r²SCAN gives orthorhombic TiW₄B₆ (titanium tungsten boride) in Cmmm a real dielectric function ε1(633 nm) of -8.8 and an imaginary part of the relative permittivity at 633 nm of 22. r2SCAN+rVV10 gives amorphous indium-germanium-arsenic-selenium (10 at.% In, 8 at.% Ge, 50 at.% As and 32 at.% Se) (remark: a learned potential made the glass) a mass density ρm of 4.95 g/cm^3. r²SCAN gives rhombohedral Sc₈As₃P₃S in R3̄m a Sc 3d electron count per atom (filled states) of 1.8, a centre of gravity of the occupied Sc 3d states with respect to the Fermi energy of -2.72 eV, an As 4s electron count per atom (filled states) of 1.6, a centre of gravity of the occupied As 4s states with respect to the Fermi energy of -11.11 eV, an As 4p electron count per atom (filled states) of 4.1 and a centre of gravity of the occupied As 4p states with respect to the Fermi energy of -2.98 eV. HSE06 with spin–orbit coupling gives the AlSb–Al₀.₂₅Ga₀.₇₅As₀.₀₆₂₅Sb₀.₉₃₇₅ heterointerface, (001) orientation, at the in-plane lattice constant of GaSb a conduction band discontinuity ΔEc (positive if higher in Al₀.₂₅Ga₀.₇₅As₀.₀₆₂₅Sb₀.₉₃₇₅) of -0.321 eV, a valence band discontinuity ΔEv (positive if higher in AlSb) of -0.309 eV, a theoretical Eg(AlSb) of 1.456 eV and a theoretical Eg(Al₀.₂₅Ga₀.₇₅As₀.₀₆₂₅Sb₀.₉₃₇₅) of 0.827 eV. PET-OMat-S (machine-learned potential) predicts that orthorhombic Ta-Nb-W-Cu compound Ta₃NbW₂Cu₂ in Pmm2 has an enthalpy of formation of 0.04 eV per atom. HSE gives TaTi5Co2 in P-4m2 (remark: without LO-TO splitting) a highest-frequency Γ mode without LO–TO splitting of 351 1/cm. HSE predicts that the complex formed by interstitial beryllium and a phosphorus atom occupying a nitrogen lattice site in GaN (gallium nitride) (remark: the host may rearrange around P_N–Be_i(0)) has a total spin moment for q = 0 of 0 μB. r²SCAN predicts that the neutral platinum vacancy in hexagonal GdPtP (gadolinium platinum phosphide) in P6̄m2 (platinum chemical potential at its upper limit) has an energy of formation of 1.83 eV. r2SCAN+rVV10 gives amorphous As40Ge25Se35 (remark: a learned potential made the glass; this method failed its lab check; its conductivities tend to be low) a harmonic Allen-Feldman heat conductivity at 300 K of 0.175 W m⁻¹ K⁻¹ and a 300 K thermal diffusivity of 0.122 mm²/s. HSE predicts that a gallium atom occupying a silicon lattice site in orthorhombic Rh₂Si (rhodium silicide) in Pnma (site fraction 1/8) has a substitution energy of 0.90 eV. r2SCAN+rVV10 gives CaY2O2 in I4/mmm an average volume per atom of 26.1 Å³ per atom. r2SCAN+rVV10 predicts that triclinic C₂₀H₂₀N₄ in P1̄ has an average volume per atom of 9.0 Å³ per atom. Measurements on it find a volume of 9.44 Å³/atom (123 K, diffraction). r²SCAN gives hexagonal RbZnBe₃F₉ (rubidium zinc beryllium fluoride) in P6̄c2 (at 300 kelvin) a lattice thermal conductivity at a grain size of 100 nm of 1.1 W m⁻¹ K⁻¹ and a CV per unit volume of 2.32 MJ/(m³ K). r2SCAN+U+rVV10 predicts that monoclinic Fr₃CoO₃ (francium cobalt oxide) in P2₁/m has a Bader partial charge averaged over Fr sites of 0.83 e, a Bader partial charge averaged over Co sites of 1.31 e and a Bader partial charge averaged over O sites of -1.26 e. EAM (force field) predicts that orthorhombic Au-Ag compound Au₃Ag₄ in Immm (+3.6% [010] uniaxial strain, lateral dimensions fixed) has an elastic strain energy of 8.421 meV per atom and a σ (uniaxial, tension positive) of 4.205 GPa. r²SCAN predicts that Ti5Se4 in I4/m has a shear modulus G of 41 GPa and a Young's modulus E of 100 GPa. r2SCAN+rVV10 predicts that Pm-3m BaNbO3(100) on Fm-3m PbS(100) (remark: this method failed a lab check: work of separation) has a work of separation W_sep of 1.50 J/m². r2SCAN+U predicts that trigonal FeGeIrO₆ in P3̄1c has a shear modulus G of 93.0 GPa, a Young's modulus E of 242 GPa, a Poisson ratio of 0.30, a crystallographic density Dx of 7.53 g/cm^3, a bulk modulus −V(∂P/∂V) of 193 GPa and a universal anisotropy index A^U of 0.18. r²SCAN predicts that LiCaNiH6 in F-43m has an enthalpy of formation of -0.38 eV per atom. r2SCAN with HSE06 band edges predicts that a holmium self-interstitial in tetragonal HoAsO₄ in I4₁/amd (remark: 4f levels left out) has an ε(3+/1+) − Ev of 2.94 eV, an Ec − ε(3+/1+) of 3.13 eV, an ε(1+/1−) − Ev of 4.37 eV and an Ec − ε(1+/1−) of 1.71 eV. r2SCAN+U gives Eu2MnSbO7 in Imma a theoretical E_gap of 0.00 eV. HSE06 with spin–orbit coupling gives negative charge carriers (e⁻) in triclinic Pb₂B₂O₅ in P1 a Seebeck coefficient at 900 K and a carrier concentration of 1e+18 cm⁻³ of -678 μV K⁻¹, a Seebeck coefficient at 900 K and a carrier concentration of 1e+19 cm⁻³ of -480 μV K⁻¹, a Seebeck coefficient at 900 K and a carrier concentration of 1e+20 cm⁻³ of -284 μV K⁻¹ and a Seebeck coefficient at 900 K and a carrier concentration of 1e+21 cm⁻³ of -98 μV K⁻¹. GGA-PBEsol predicts that rhombohedral Mg₂Zn₃Se₃Te₂ in R3m (1 GPa) has a hole effective mass (harmonic mean over directions) of 0.306 m_0. GGA-PBEsol predicts that a lutetium atom occupying a barium lattice site in tetragonal Ba₂RuN₂ (barium ruthenium nitride) in I4/mmm (site fraction 1/10) has a theoretical highest occupied to lowest unoccupied eigenvalue gap of 0.000 eV.